The first ionization potential of the I atom is 1008 kJ/mol.

The first ionization potential of Xe is 1170 kJ/mol.